- hexagonal K$_3$Ba$_3$SbP$_2$ (P-62m): r²SCAN+rVV10 average volume per atom 34.9 A^3/atom
- Sr2OsH6 (Fm-3m): r2SCAN formation enthalpy -0.69 eV per atom
- trigonal CdAs$_2$O$_6$ (cadmium metaarsenate) (P-31m): PBEsol average volume per atom 11.2 A^3/atom [experimental value: volume = 10.91 Å³/atom (293 K, diffraction)]
- tetragonal Mo$_2$B (dimolybdenum boride) (I4/m), no spin: PBE mass density 9.16 g/cm³, cohesion energy 6.62 eV per atom, density of states at the Fermi energy 0.75 per eV per atom [experimental value: Mo2B (tetragonal, I4/mcm): density = 9.26 g/cm³]
- Os3Ir2Cu (P-6m2): r2SCAN bulk modulus K 342 GPa
- lonsdaleite silicon, +3% biaxial strain in the (0001) plane: optB86b-vdW lowest ω$_{opt}$(Γ) (< 0 if imaginary) 98.37 cm^-1
- tetragonal Ra$_2$CrWO$_6$ (I4/mmm): r²SCAN+U mass density 8.98 g/cm³
- tetragonal AlBAs$_2$ (P-4m2): GW (G₀W₀@PBE) calculated min. direct gap 1.331 eV